Computed values

Formula	Space group	Case	Theory	C_v (r2SCAN, harmonic, T = 298 K) [J/(mol K)]	experiment
Cs2HfS3	Cmcm	-	r²SCAN, harmonic, at constant volume	140.4	-
Pb3Y2Si3O12	P63/m	element: Pb	r²SCAN, harmonic, at constant volume	364	-
spinel Dy2MgS4	-	-	r²SCAN, harmonic, at constant volume	160.3	-
Y2Bi4O8Te	P4/mmm	-	r²SCAN+rVV10, harmonic, at constant volume	318	-
BiSb7O19	Pc	-	r²SCAN, harmonic, at constant volume	494	-
BiZn8Sc15O32	R-3m	-	r²SCAN, harmonic, at constant volume	1092	-
Y2HfN3	P-3m1	-	r²SCAN, harmonic, at constant volume	121.2	-
Ta4BS5	C2/m	-	r²SCAN+rVV10, harmonic, at constant volume	212	-
Th3SeS2	P-3m1	-	r²SCAN, harmonic, at constant volume	139.8	-
BaGa4O7	C2/c	-	r²SCAN, harmonic, at constant volume	227	-
Co2HfGe	Fm-3m	-	r²SCAN, harmonic, at constant volume	93.6	-
FeSn2	I4/mcm	-	r²SCAN, harmonic, at constant volume	72.0	-
Li2Ta4O11	R-3c	-	r²SCAN+rVV10, harmonic, at constant volume	318	-
Zr2VAl3	R-3m	-	r²SCAN, harmonic, at constant volume	133.8	-
CaB2O4	P21/c	-	r²SCAN, harmonic, at constant volume	96.6	CaB2O4 (Pbcn): heat capacity = 103.98 J/(mol K) (single crystal, 298 K)
L12-ordered CoNi3	-	-	r²SCAN, harmonic, at constant volume	91.6	-
HfC	P63/mmc	-	r²SCAN, harmonic, at constant volume	37.8	HfC (Fm-3m): heat capacity = 36.2 J/(mol K) (ceramic)
chalcopyrite MgSiN2	I-42d	-	r²SCAN, harmonic, at constant volume	60.0	MgSiN2 (Pna21): heat capacity = 61.72 J/(mol K) (polycrystal, 300 K, adiabatic calorimetry)
CaCoC	P42/mmc	-	r²SCAN, harmonic, at constant volume	60.6	-
alpha-BiB3O6	-	-	r²SCAN, harmonic, at constant volume	141	heat capacity = 169 J/(mol K) (323 K)
Ta2NbTe6	C2/m	-	r²SCAN+rVV10, harmonic, at constant volume	216.0	-
Nb4P3N	P63/mmc	-	r²SCAN+rVV10, harmonic, at constant volume	168.0	-
Y3Pd4	R-3	-	r²SCAN, harmonic, at constant volume	170.1	-
Yb3PbO	Pm-3m	-	r²SCAN, harmonic, at constant volume	119.0	-